First-principles data

Crystal  Symmetry  System  experiment  Method  Remark  Result
GaAlSb2  P-4m2, no. 115  -  -  PET-OMat-S (machine-learned potential)  -  lattice thermal conductivity (κxx + κyy + κzz)/3 at 300 K 31.12 W/m-K; κL perpendicular to c at 300 K 31.39 W/m-K; c-axis component of the lattice thermal conductivity tensor at 300 K 30.59 W/m-K; directionally averaged lattice thermal conductivity at 300 K without isotope scattering 31.66 W/m-K
normal spinel MgAl2O4  -  -  thermal conductivity 0.15 W/(cm K) (spinel, single crystal, 298 K)  PET-OMAD-S+D3(BJ) (machine-learned potential)  -  lattice thermal conductivity (κxx + κyy + κzz)/3 at 300 K 34.10 W/m-K; directionally averaged lattice thermal conductivity at 300 K without isotope scattering 34.56 W/m-K
zinc-blende ZnO  -  -  ZnO (wurtzite, P63mc): thermal conductivity 0.54 W/(cm K) (approximate value)  PET-OMat-S+D3(BJ) (machine-learned potential)  -  lattice thermal conductivity (κxx + κyy + κzz)/3 at 300 K 54.15 W/m-K; directionally averaged lattice thermal conductivity at 300 K without isotope scattering 60.51 W/m-K
zinc-blende AlP  -  -  thermal conductivity 0.9 W/(cm K) (zincblende)  GGA-PBEsol  -  lattice thermal conductivity (κxx + κyy + κzz)/3 at 300 K 87.37 W/m-K; directionally averaged lattice thermal conductivity at 300 K without isotope scattering 87.37 W/m-K
c-BN  -  -  thermal conductivity 760 W/(m K) (300 K)  GGA-PBEsol  -  lattice thermal conductivity (κxx + κyy + κzz)/3 at 300 K 887.7 W/m-K; directionally averaged lattice thermal conductivity at 300 K without isotope scattering 1866 W/m-K
GaB3P4  P-43m, no. 215  -  -  PET-MAD-S 1.6 (machine-learned potential)  -  lattice thermal conductivity (κxx + κyy + κzz)/3 at 300 K 106.2 W/m-K; directionally averaged lattice thermal conductivity at 300 K without isotope scattering 116.8 W/m-K
ZrO2  P42/nmc  +1% uniaxial strain along [110]  unstrained ZrO2 (P42/nmc): thermal conductivity 2.3 W/(m K) (TZP ceramic); unstrained ZrO2 (tetragonal, P42/nmc): thermal conductivity 2.5 W/(m K) (ceramic, 293 K, Y2O3-stabilised (Y-TZP))  PET-OMat-S (machine-learned potential)  -  lattice thermal conductivity (κxx + κyy + κzz)/3 at 300 K 3.537 W/m-K; κL perpendicular to c at 300 K 3.832 W/m-K; c-axis component of the lattice thermal conductivity tensor at 300 K 2.945 W/m-K; directionally averaged lattice thermal conductivity at 300 K without isotope scattering 3.543 W/m-K
InAl2N3  I-4m2  -  -  PET-OMat-S+D3(BJ) (machine-learned potential)  -  lattice thermal conductivity (κxx + κyy + κzz)/3 at 300 K 89.66 W/m-K; κL perpendicular to c at 300 K 109.5 W/m-K; directionally averaged lattice thermal conductivity at 300 K without isotope scattering 90.25 W/m-K
InGaN2  R3m  -  -  PET-OMat-S (machine-learned potential)  -  lattice thermal conductivity (κxx + κyy + κzz)/3 at 300 K 65.45 W/m-K; κL perpendicular to c at 300 K 66.98 W/m-K; c-axis component of the lattice thermal conductivity tensor at 300 K 62.40 W/m-K; directionally averaged lattice thermal conductivity at 300 K without isotope scattering 68.48 W/m-K
BeZnSeTe  P3m1, no. 156  -1.5% biaxial strain in the (0001) plane  -  PET-MAD-S 1.6 (machine-learned potential)  -  lattice thermal conductivity (κxx + κyy + κzz)/3 at 300 K 21.73 W/m-K; κL perpendicular to c at 300 K 23.43 W/m-K; c-axis component of the lattice thermal conductivity tensor at 300 K 18.33 W/m-K; directionally averaged lattice thermal conductivity at 300 K without isotope scattering 23.87 W/m-K
rock-salt SrTe  -  -  -  PET-OMat-S (machine-learned potential)  -  lattice thermal conductivity (κxx + κyy + κzz)/3 at 300 K 7.892 W/m-K; directionally averaged lattice thermal conductivity at 300 K without isotope scattering 8.135 W/m-K
normal spinel Mg2TiO4  -  -  -  PET-OMAD-S (machine-learned potential)  -  lattice thermal conductivity (κxx + κyy + κzz)/3 at 300 K 27.25 W/m-K; directionally averaged lattice thermal conductivity at 300 K without isotope scattering 27.89 W/m-K
LiScS2  R-3m, no. 166  at 8 GPa  -  PET-OMat-S (machine-learned potential)  -  lattice thermal conductivity (κxx + κyy + κzz)/3 at 300 K 8.793 W/m-K; κL perpendicular to c at 300 K 10.53 W/m-K; c-axis component of the lattice thermal conductivity tensor at 300 K 5.330 W/m-K; directionally averaged lattice thermal conductivity at 300 K without isotope scattering 8.906 W/m-K
NaCl-type CaTe  -  -  -  PET-MAD-S 1.6 (machine-learned potential)  -  lattice thermal conductivity (κxx + κyy + κzz)/3 at 300 K 8.566 W/m-K; directionally averaged lattice thermal conductivity at 300 K without isotope scattering 8.878 W/m-K
GeSi3  P3m1  -0.8% biaxial strain in the (0001) plane  Si0.75Ge0.25 (alloy, amorphous): thermal conductivity 0.76 W/(m K) (298 K, cross-plane, sputtered film), thermal conductivity 0.76 W/(m K) (298 K, sputtered film, out-of-plane)  PET-OMat-S (machine-learned potential)  -  lattice thermal conductivity (κxx + κyy + κzz)/3 at 300 K 66.51 W/m-K; κL perpendicular to c at 300 K 73.49 W/m-K; c-axis component of the lattice thermal conductivity tensor at 300 K 52.53 W/m-K; directionally averaged lattice thermal conductivity at 300 K without isotope scattering 75.01 W/m-K
Al2AsSb  P-4m2, no. 115  at 2 GPa  -  PET-OMat-S (machine-learned potential)  -  lattice thermal conductivity (κxx + κyy + κzz)/3 at 300 K 37.09 W/m-K; κL perpendicular to c at 300 K 39.01 W/m-K; c-axis component of the lattice thermal conductivity tensor at 300 K 33.23 W/m-K; directionally averaged lattice thermal conductivity at 300 K without isotope scattering 37.68 W/m-K
rock-salt BaS  -  at 6 GPa  -  PET-OMAD-S (machine-learned potential)  -  lattice thermal conductivity (κxx + κyy + κzz)/3 at 300 K 11.91 W/m-K; directionally averaged lattice thermal conductivity at 300 K without isotope scattering 12.02 W/m-K
AlBP2  R3m, no. 160  -  -  PET-MAD-S 1.6 (machine-learned potential)  -  lattice thermal conductivity (κxx + κyy + κzz)/3 at 300 K 79.86 W/m-K; κL perpendicular to c at 300 K 76.68 W/m-K; c-axis component of the lattice thermal conductivity tensor at 300 K 86.22 W/m-K; directionally averaged lattice thermal conductivity at 300 K without isotope scattering 81.12 W/m-K
CaCd2As2  P-3m1  -  -  PET-OMAD-S (machine-learned potential)  -  lattice thermal conductivity (κxx + κyy + κzz)/3 at 300 K 2.297 W/m-K; κL perpendicular to c at 300 K 2.443 W/m-K; c-axis component of the lattice thermal conductivity tensor at 300 K 2.005 W/m-K; directionally averaged lattice thermal conductivity at 300 K without isotope scattering 2.309 W/m-K
fluorite-type SrCl2  Fm-3m  at 4.5 GPa  SrCl2 (Fm-3m) at ambient pressure: thermal conductivity 2.3 W/(m K) (300 K)  PET-OMat-S (machine-learned potential)  -  lattice thermal conductivity (κxx + κyy + κzz)/3 at 300 K 4.941 W/m-K; directionally averaged lattice thermal conductivity at 300 K without isotope scattering 5.000 W/m-K
HgAl2S4  I-4  -  -  PET-MAD-S 1.6 (machine-learned potential)  -  lattice thermal conductivity (κxx + κyy + κzz)/3 at 300 K 2.685 W/m-K; κL perpendicular to c at 300 K 2.643 W/m-K; c-axis component of the lattice thermal conductivity tensor at 300 K 2.768 W/m-K; directionally averaged lattice thermal conductivity at 300 K without isotope scattering 2.699 W/m-K
CdHgS2  P3m1  -  -  PET-OMAD-S (machine-learned potential)  -  lattice thermal conductivity (κxx + κyy + κzz)/3 at 300 K 2.182 W/m-K; κL perpendicular to c at 300 K 2.348 W/m-K; c-axis component of the lattice thermal conductivity tensor at 300 K 1.851 W/m-K; directionally averaged lattice thermal conductivity at 300 K without isotope scattering 2.211 W/m-K
LaOCl  P4/nmm, no. 129  at 1.5 GPa  -  PET-MAD-S 1.6 (machine-learned potential)  -  lattice thermal conductivity (κxx + κyy + κzz)/3 at 300 K 6.952 W/m-K; κL perpendicular to c at 300 K 9.126 W/m-K; c-axis component of the lattice thermal conductivity tensor at 300 K 2.602 W/m-K; directionally averaged lattice thermal conductivity at 300 K without isotope scattering 7.035 W/m-K
Sr2ZnN2  I4/mmm, no. 139  at 20 GPa  -  PET-OMat-S (machine-learned potential)  -  lattice thermal conductivity (κxx + κyy + κzz)/3 at 300 K 13.28 W/m-K; κL perpendicular to c at 300 K 12.67 W/m-K; c-axis component of the lattice thermal conductivity tensor at 300 K 14.49 W/m-K; directionally averaged lattice thermal conductivity at 300 K without isotope scattering 13.73 W/m-K
YPtSb  F-43m, no. 216  -  -  PET-OMAD-S (machine-learned potential)  -  lattice thermal conductivity (κxx + κyy + κzz)/3 at 300 K 6.399 W/m-K; directionally averaged lattice thermal conductivity at 300 K without isotope scattering 6.426 W/m-K
Sc2InN3  P-3m1, no. 164  -  -  PET-MAD-S 1.6 (machine-learned potential)  -  lattice thermal conductivity (κxx + κyy + κzz)/3 at 300 K 13.74 W/m-K; κL perpendicular to c at 300 K 14.54 W/m-K; c-axis component of the lattice thermal conductivity tensor at 300 K 12.13 W/m-K; directionally averaged lattice thermal conductivity at 300 K without isotope scattering 13.76 W/m-K
diamond cubic Si  Fd-3m, no. 227  at 6 GPa  Si (Fd-3m) at ambient pressure: thermal conductivity 156 W/(m K) (300 K, handbook value)  PET-MAD-S 1.6 (machine-learned potential)  -  lattice thermal conductivity (κxx + κyy + κzz)/3 at 300 K 170.5 W/m-K; directionally averaged lattice thermal conductivity at 300 K without isotope scattering 180.4 W/m-K
wurtzite ZnS  -  -  ZnS (sphalerite, F-43m): thermal conductivity 26.6 W/(m K) (single crystal, 273 K); ZnS (wurtzite, P63mc): thermal conductivity 27 W/(m K) (in the basal plane); ZnS (zincblende, F-43m): thermal conductivity 0.264 W/(cm K) (273 K)  PET-OMAD-S (machine-learned potential)  -  lattice thermal conductivity (κxx + κyy + κzz)/3 at 300 K 40.25 W/m-K; κL perpendicular to c at 300 K 40.60 W/m-K; c-axis component of the lattice thermal conductivity tensor at 300 K 39.54 W/m-K; directionally averaged lattice thermal conductivity at 300 K without isotope scattering 45.67 W/m-K
TiPdGe  F-43m, no. 216  at 10 GPa  -  PET-OMat-S+D3(BJ) (machine-learned potential)  -  lattice thermal conductivity (κxx + κyy + κzz)/3 at 300 K 33.14 W/m-K; directionally averaged lattice thermal conductivity at 300 K without isotope scattering 35.33 W/m-K
Mg2HgSeTe2  I-4m2, no. 119  -  -  PET-OMAD-S (machine-learned potential)  doubtful  lattice thermal conductivity (κxx + κyy + κzz)/3 at 300 K 0.813 W/m-K; κL perpendicular to c at 300 K 1.036 W/m-K; directionally averaged lattice thermal conductivity at 300 K without isotope scattering 0.821 W/m-K
ZnSiN2  P3m1, no. 156  -  -  PET-OMAD-S+D3(BJ) (machine-learned potential)  doubtful  lattice thermal conductivity (κxx + κyy + κzz)/3 at 300 K 59.59 W/m-K; κL perpendicular to c at 300 K 66.22 W/m-K; c-axis component of the lattice thermal conductivity tensor at 300 K 46.33 W/m-K; directionally averaged lattice thermal conductivity at 300 K without isotope scattering 69.05 W/m-K
Al2BP3  I-4m2  +0.5% uniaxial strain along [100]  -  PET-OMat-S (machine-learned potential)  -  lattice thermal conductivity (κxx + κyy + κzz)/3 at 300 K 44.48 W/m-K; κL perpendicular to c at 300 K 48.61 W/m-K; directionally averaged lattice thermal conductivity at 300 K without isotope scattering 44.83 W/m-K